First-principles data

When monoclinic Sn2P2S6 in P21/c (temperature: 300 K) is calculated with r2SCAN, the 50% quantile of the κ_L-weighted phonon frequency distribution for a 100 nm grain size is 30 1/cm and the 90% quantile of the κ_L-weighted phonon frequency distribution for a 100 nm grain size is 156 1/cm.
When orthorhombic CrB in Cmcm is calculated with CHGNet 0.3.0 (machine-learned potential), the frequency of the lowest Γ-point optical mode (negative values denote imaginary frequencies) is 137.8 1/cm.
We ran r2SCAN+rVV10 on chalcopyrite ZnGeN2 and found that its calculated minimum direct band gap is 2.05 eV. Experiment gives ZnGeN2 (beta-NaFeO2-type orthorhombic, Pna21) a band gap of 3.4 eV (powder, UV-vis diffuse reflectance).
When tetragonal NdCeLi2O2Te2 in P4mm is calculated with r2SCAN shifted to the HSE06 gap, the n_o(589 nm) is 2.33 and the RI at 589 nm (along c) is 2.25.
When the junction between LaScxIn1−xO3 (x = 0.5) and barium stannate on a (001) Ba0.5Pb0.5ZrO3 substrate is calculated with a dielectric-dependent hybrid with spin–orbit coupling (remark: this method failed a lab check: barrier for electrons), the conduction-band edge of BaSnO3 above that of LaSc0.5In0.5O3 is -3.797 eV.
We ran r2SCAN on the (001) surface of Sr2Pd3CuSn4 in P-4m2 (ending in Sr over Sn) and found that its WF is 1.97 eV.
When cubic Ru2NbTi in Fm-3m is calculated with r2SCAN, the elastic constant C11 is 341 GPa, the elastic constant C12 is 190 GPa and the elastic constant C44 is 85.5 GPa.
When a (101)-oriented surface of tetragonal NiRe in P4/mmm is calculated with r2SCAN, the surface formation energy is 2.55 J/m^2.
When rhombohedral MgRh3Sr2 in R-3m is calculated with PET-OMat-S (machine-learned potential), the mean atomic volume is 20.6 Å³/atom.
We ran r2SCAN+rVV10 on orthorhombic LiK2RbCl4 in Cmcm and found that its E above hull is 25 meV/atom, its cohesion energy is 3.42 eV per atom and its density ρ is 2.23 g/cm3.
We ran r2SCAN+rVV10 on C12H12Cu3N8 in P-1 and found that its hole effective mass m_h* at 2° from [010] is 0.86 m0, its hole effective mass at 9° from the c* axis is 5.9 m0 and its hole effective mass at 8° from the a* axis is 20 m0.
When trigonal Ni2Cu3Ru in P3m1 is calculated with r2SCAN, the density ρ is 9.655 g/cm3, the mean nearest-neighbour distance is 2.495 angstrom, the length of lattice vector a is 2.550 angstrom, the c-axis length is 12.49 angstrom and the average Cu-site bond length (12 nearest neighbors) is 2.560 angstrom.
We ran r2SCAN on CdZn4Se4Te in Cm and found that its frequency of the lowest Γ-point optical mode (negative values denote imaginary frequencies) is 46.42 1/cm, its direction-averaged optical dielectric constant is 6.787 and its long-wavelength index of refraction (isotropic average) is 2.605.
When tetragonal In2MgSc2 in P4/mbm is calculated with r2SCAN, the 3d orbital population per Sc atom (occupied states) is 1.8, the centre of gravity of the occupied Sc 3d states with respect to the Fermi energy is -1.24 eV, the 5s orbital population per In atom (occupied states) is 1.3, the centre of gravity of the occupied In 5s states with respect to the Fermi energy is -5.87 eV, the 5p orbital population per In atom (occupied states) is 2.8 and the centre of gravity of the occupied In 5p states with respect to the Fermi energy is -2.17 eV.
We ran r2SCAN on cubic AgNiSc2 in Fm-3m and found that its imaginary part of the dielectric constant due to interband transitions at 0.5 eV is 38, its imaginary part of the dielectric constant due to interband transitions at 0.75 eV is 16, its imaginary part of the dielectric constant due to interband transitions at 1 eV is 7.0, its imaginary part of the dielectric constant due to interband transitions at 1.25 eV is 4.1, its imaginary part of the dielectric constant due to interband transitions at 1.5 eV is 5.3 and its imaginary part of the dielectric constant due to interband transitions at 2 eV is 9.8.
When orthorhombic VNa5O5 in Pbcm is calculated with r2SCAN with spin–orbit coupling, the spin-orbit-induced spin splitting in the valence band is 0.00 meV, the k-linear spin-splitting coefficient of the valence band is 0.00 eV Å, the SOC-induced conduction-band spin splitting is 0.00 meV and the conduction-band spin-splitting coefficient α is 0.00 eV Å.
We ran r2SCAN on the (001) surface of Ag2HgSnTeS3 in Cm and found that its surface formation energy is 0.25 J/m^2.
We ran r2SCAN on rhombohedral AmLi4As2 in R-3m and found that its unsigned on-site spin magnetic moment (Am, w/ SOC) is 6.37 Bohr magnetons and its spin contribution to the total magnetic moment with SOC is 6.86 μB per formula unit.
We ran r2SCAN+rVV10 on Zr3BrCl7 in P3m1 and found that its electric field gradient V_zz at Zr is -4.32 ×10²¹ V/m², its EFG asymmetry parameter η at the Zr site is 0.32, its abs(C_Q) for Zr is 18.4 MHz, its highest ν_NQR(Zr) is 5.41 MHz, its electric field gradient V_zz at Br is 6.67 ×10²¹ V/m² and its EFG asymmetry parameter η at the Br site is 0.01.
When tetragonal ordered Hf0.5Ti0.5Ru in P4/mmm is calculated with r2SCAN, the mean atomic volume is 15.7 Å³/atom.
When triclinic NbRbO3 in P-1 is calculated with r2SCAN, the elastic constant C44 is 19.6 GPa, the elastic constant C55 is 24.5 GPa, the elastic constant C66 is 23.8 GPa, the elastic constant C14 is 2.1 GPa, the elastic constant C15 is 2.3 GPa and the elastic constant C16 is -6.8 GPa.
When holes in stannite Cu2HgSiTe4 in I-42m is calculated with HSE06 with spin–orbit coupling, the maximum power factor per unit relaxation time (PF/τ) at 300 K is 5.2 ×10¹⁰ W/(m K² s), the maximum power factor per unit relaxation time (PF/τ) at 600 K is 19 ×10¹⁰ W/(m K² s) and the maximum power factor per unit relaxation time (PF/τ) at 900 K is 38 ×10¹⁰ W/(m K² s).
We ran r2SCAN on hexagonal SnAl5Ba5 in P-6m2 and found that its resistivity–mean free path product along the worst axis is 58.8 ×10⁻¹⁶ Ω m².
When tetragonal CdPd2Pr2 in P4/mbm is calculated with r2SCAN, the 5d orbital population per Pr atom (occupied states) is 2.3, the centre of gravity of the occupied Pr 5d states with respect to the Fermi energy is -2.16 eV, the 4d orbital population per Pd atom (occupied states) is 9.3, the centre of gravity of the occupied Pd 4d states with respect to the Fermi energy is -3.25 eV, the 4d orbital population per Cd atom (occupied states) is 9.9 and the centre of gravity of the occupied Cd 4d states with respect to the Fermi energy is -8.83 eV.
When a sulfur-for-fluorine substitution (SF) in cubic Sr2NF in Fd-3m is calculated with r2SCAN with HSE06 band edges (remark: further charges may be stable), the emission linewidth at 300 K for electron capture by the 0 charge state is 0.47 eV.
When AgSe2 in C2/m is calculated with r2SCAN+rVV10, the plasma energy ħω_p is 2.17 eV, the RMS Fermi velocity is 4.98 ×10⁵ m/s, the figure of merit ρ_0λ is 54.5 ×10⁻¹⁶ Ω m², the ω_p,min is 0.98 eV, the maximum plasma frequency is 2.59 eV and the ρλ along the most favorable axis is 39.5 ×10⁻¹⁶ Ω m².
We ran r2SCAN with spin–orbit coupling on electron carriers in monoclinic SnGaF5 in C2/c and found that its maximum power factor per unit relaxation time (PF/τ) at 300 K is 9.0 ×10¹⁰ W/(m K² s), its maximum power factor per unit relaxation time (PF/τ) at 600 K is 27 ×10¹⁰ W/(m K² s) and its maximum power factor per unit relaxation time (PF/τ) at 900 K is 49 ×10¹⁰ W/(m K² s).
When a W3Ti gate on a-ZrO2 is calculated with r2SCAN with HSE06 band edges (remark: a learned potential made the glass; doubtful), the barrier height Φ_Bp is 4.06 eV.
We ran r2SCAN on orthorhombic Ni3Sr4P in Pmm2 and found that its DOS near E_F (about ±0.2 eV) is 0.507 states/eV per atom, its Hill shear modulus is 19.77 GPa, its Young's modulus E in the Hill approximation is 49.98 GPa, its ν_H is 0.264, its aggregate compressional wave velocity V_P is 3.709 km s⁻¹ and its transverse sound velocity v_t of the polycrystalline aggregate is 2.100 km s⁻¹.
When Ti2RuPt in Cmcm is calculated with r2SCAN, the ħω_p (intraband, unscreened) is 3.69 eV, the smallest principal value of unscreened ħω_p is 3.06 eV, the energy of the lowest-lying plasmon is 12.99 eV, the solar energy absorption of an opaque layer is 43 %, the daylight transmission at 10 nm thickness is 19 % and the hyperbolic bandwidth is 0.00 eV.
When trigonal WCrAlO6 in P-31c is calculated with r2SCAN+U, the electron effective mass for density of states calculations is 3.5 m0, the effective density of states in the conduction band at 300 K is 1.7e+20 cm⁻³, the energy difference from the first conduction band to the next with the same spin is 0.00 eV, the effective hole mass is 7.6 m0, the valence-band density-of-states effective mass is 15 m0 and the effective density of states in the valence band at 300 K is 1.4e+21 cm⁻³.
We ran vdW-DF2 on monoclinic V2CaO6 in C2/m and found that its length of lattice vector a is 10.284 angstrom, its lattice parameter b is 3.701 angstrom, its c-axis length is 7.294 angstrom and its crystallographic angle β is 103.56 degrees. When it is measured, a = 10.063, b = 3.674, c = 7.04 Å (powder, synchrotron X-ray diffraction, on the paper's own axes).